r2SCAN gives NiVO3 (P-1) an antiferromagnetic ordering temperature of 211 K, a T<sub>ord</sub> (mean field) of 309 K, a θ<sub>CW</sub> of -51 K, a magnon bandwidth of 219 meV and a max. magnon speed of 25 km s⁻¹. When it is measured, the Néel temperature is 153 K (triclinic distorted corundum) and the Curie-Weiss temperature is -129.5 K (triclinic distorted ilmenite, dc susceptibility).

r2SCAN+U predicts that Fe<sub>3</sub>(BO<sub>3</sub>)F<sub>3</sub> (P6<sub>3</sub>/m) has an antiferromagnetic ordering temperature of 29 K, a T<sub>ord</sub> (mean field) of 49 K, a θ<sub>CW</sub> of -45 K, a magnon bandwidth of 8.0 meV, a max. magnon speed of 1.9 km s⁻¹ and a smallest spin wave velocity of 1.2 km s⁻¹.

r2SCAN gives FeGeOSe (P2<sub>1</sub>2<sub>1</sub>2<sub>1</sub>) an antiferromagnetic ordering temperature of 193 K, a T<sub>ord</sub> (mean field) of 320 K, a θ<sub>CW</sub> of -426 K, a magnon bandwidth of 46 meV, a max. magnon speed of 19 km s⁻¹ and a smallest spin wave velocity of 11 km s⁻¹.

r2SCAN gives La2CuO4 (Cmce) an antiferromagnetic ordering temperature of 248 K, a T<sub>ord</sub> (mean field) of 449 K, a magnon bandwidth of 468 meV and a max. magnon speed of 160 km s⁻¹. In the lab, it shows a Néel temperature of 300 K (orthorhombic).

r2SCAN predicts that the Y-Zn-In compound Y<sub>6</sub>ZnIn (I4/mmm) has an antiferromagnetic ordering temperature of 520 K, a T<sub>ord</sub> (mean field) of 677 K, a θ<sub>CW</sub> of 222 K, a magnon bandwidth of 532 meV and a max. magnon speed of 67 km s⁻¹.

r2SCAN predicts that WMo2O6 (P42/mnm) has an antiferromagnetic ordering temperature of 209 K, a T<sub>ord</sub> (mean field) of 530 K, a θ<sub>CW</sub> of -698 K, a magnon bandwidth of 81 meV and a max. magnon speed of 31 km s⁻¹.

r2SCAN predicts that Gd<sub>2</sub>O<sub>2</sub>(SeO<sub>4</sub>) (I-42m) has an antiferromagnetic ordering temperature of 6.1 K, a T<sub>ord</sub> (mean field) of 14 K and a θ<sub>CW</sub> of -20 K.

r2SCAN+U predicts that K<sub>2</sub>CuCr<sub>2</sub>O<sub>8</sub>·2H<sub>2</sub>O (P-1) has an antiferromagnetic ordering temperature of 0.58 K, a T<sub>ord</sub> (mean field) of 1.7 K and a θ<sub>CW</sub> of -1.6 K.

r2SCAN gives K2CrTe3O12 (C2/m) an antiferromagnetic ordering temperature of 15 K, a T<sub>ord</sub> (mean field) of 21 K, a θ<sub>CW</sub> of 9.1 K, a magnon bandwidth of 9.9 meV, a max. magnon speed of 2.7 km s⁻¹ and a smallest spin wave velocity of 1.2 km s⁻¹.

r2SCAN+U predicts that nickel palladium oxide (NiPd<sub>3</sub>O<sub>6</sub>) (Cmmm) has an antiferromagnetic ordering temperature of 25 K, a T<sub>ord</sub> (mean field) of 38 K, a θ<sub>CW</sub> of -32 K, a magnon bandwidth of 11 meV, a max. magnon speed of 4.6 km s⁻¹ and a smallest spin wave velocity of 3.3 km s⁻¹.

r2SCAN+U gives chromium tantalum oxide (CrTaO<sub>4</sub>) (P2<sub>1</sub>/c) an antiferromagnetic ordering temperature of 35 K, a T<sub>ord</sub> (mean field) of 47 K, a θ<sub>CW</sub> of 22 K, a magnon bandwidth of 14 meV and a max. magnon speed of 1.7 km s⁻¹.

r2SCAN+U gives Cu3(PO4)F3 (R3) an antiferromagnetic ordering temperature of 49 K, a T<sub>ord</sub> (mean field) of 72 K, a θ<sub>CW</sub> of -45 K, a magnon bandwidth of 41 meV and a max. magnon speed of 12 km s⁻¹.

r2SCAN gives barium yttrium iron oxide (BaYFe<sub>2</sub>O<sub>5</sub>) (P4/mmm) an antiferromagnetic ordering temperature of 570 K, a T<sub>ord</sub> (mean field) of 893 K, a magnon bandwidth of 151 meV, a max. magnon speed of 28 km s⁻¹ and a smallest spin wave velocity of 22 km s⁻¹. Experimentally, it has a Néel temperature of 425 K.

r2SCAN gives V3Cr (R-3m) an antiferromagnetic ordering temperature of 859 K, a T<sub>ord</sub> (mean field) of 1180 K, a θ<sub>CW</sub> of -1390 K, a magnon bandwidth of 717 meV and a max. magnon speed of 210 km s⁻¹.

r2SCAN+U predicts that calcium yttrium vanadium oxide (CaYV<sub>2</sub>O<sub>6</sub>) (P2<sub>1</sub>) has an antiferromagnetic ordering temperature of 128 K, a T<sub>ord</sub> (mean field) of 225 K, a θ<sub>CW</sub> of 64 K, a magnon bandwidth of 156 meV, a max. magnon speed of 14 km s⁻¹ and a smallest spin wave velocity of 9.1 km s⁻¹.

r2SCAN predicts that Cu<sub>3</sub>O<sub>2</sub>(PO<sub>4</sub>) (Cmc2<sub>1</sub>) (remark: Some of its fitted couplings may be false, so none of these values can be relied on) has an antiferromagnetic ordering temperature of 16 K, a T<sub>ord</sub> (mean field) of 25 K, a θ<sub>CW</sub> of 17 K, a magnon bandwidth of 28 meV, a max. magnon speed of 2.8 km s⁻¹ and a smallest spin wave velocity of 1.1 km s⁻¹.

r2SCAN gives silver beryllium fluoride (Ag<sub>2</sub>Be<sub>2</sub>F<sub>7</sub>) (C2/m) an antiferromagnetic ordering temperature of 26 K, a T<sub>ord</sub> (mean field) of 252 K, a θ<sub>CW</sub> of 216 K, a magnon bandwidth of 506 meV and a max. magnon speed of 22 km s⁻¹.

r2SCAN+U predicts that calcium zinc manganese oxide (Ca<sub>3</sub>ZnMnO<sub>6</sub>) (R-3c) has an antiferromagnetic ordering temperature of 16 K, a T<sub>ord</sub> (mean field) of 25 K, a θ<sub>CW</sub> of -20 K, a magnon bandwidth of 4.6 meV, a max. magnon speed of 2.7 km s⁻¹ and a smallest spin wave velocity of 1.3 km s⁻¹. When it is measured, the Néel temperature is 25 K (by susceptibility and heat capacity, on a polycrystal), the Curie-Weiss temperature is -47 K (from a Curie–Weiss fit) and the highest magnon energy is 5 meV (roughly, at 5 K, by inelastic neutron scattering, on a powder).

r2SCAN+U predicts that rhombohedral FeF<sub>3</sub> (R-3c) has an antiferromagnetic ordering temperature of 376 K, a T<sub>ord</sub> (mean field) of 531 K, a θ<sub>CW</sub> of -566 K, a magnon bandwidth of 55 meV and a max. magnon speed of 18 km s⁻¹. As measured, FeF3 (R-3c) has a Néel temperature of 365 K (weak ferromagnet) and a Curie-Weiss temperature of -600 K (rhombohedral, approximate).

r2SCAN+U predicts that YMnGeO<sub>5</sub> (P-1) has an antiferromagnetic ordering temperature of 23 K, a T<sub>ord</sub> (mean field) of 45 K, a θ<sub>CW</sub> of 37 K, a magnon bandwidth of 11 meV, a max. magnon speed of 0.89 km s⁻¹ and a smallest spin wave velocity of 0.35 km s⁻¹.

r2SCAN gives strontium copper palladium oxide (Sr<sub>2</sub>CuPdO<sub>5</sub>) (Cmc2<sub>1</sub>) an antiferromagnetic ordering temperature of 39 K, a T<sub>ord</sub> (mean field) of 128 K, a θ<sub>CW</sub> of -99 K, a magnon bandwidth of 83 meV and a max. magnon speed of 38 km s⁻¹.

r2SCAN+U predicts that FeGa<sub>2</sub>GeO<sub>6</sub> (C2/c) has an antiferromagnetic ordering temperature of 12 K, a T<sub>ord</sub> (mean field) of 32 K, a θ<sub>CW</sub> of 27 K, a magnon bandwidth of 7.5 meV, a max. magnon speed of 0.48 km s⁻¹ and a smallest spin wave velocity of 0.20 km s⁻¹.

r2SCAN predicts that calcium magnesium vanadium oxide (CaMg<sub>6</sub>VO<sub>8</sub>) (P4/mmm) has an antiferromagnetic ordering temperature of 163 K, a T<sub>ord</sub> (mean field) of 386 K, a θ<sub>CW</sub> of -373 K, a magnon bandwidth of 69 meV and a max. magnon speed of 32 km s⁻¹.

r2SCAN gives alpha-NiS (P6<sub>3</sub>/mmc) an antiferromagnetic ordering temperature of 663 K, a T<sub>ord</sub> (mean field) of 777 K, a θ<sub>CW</sub> of -509 K, a magnon bandwidth of 321 meV, a max. magnon speed of 110 km s⁻¹ and a smallest spin wave velocity of 82 km s⁻¹. Experimentally, it has a Néel temperature of 263 K (B8_1 (NiAs type), quenched from 700 K, neutron diffraction) and a Curie-Weiss temperature of -3000 K (β, NiAs type, powder, approximate, fit 300-750 K, magnetic susceptibility).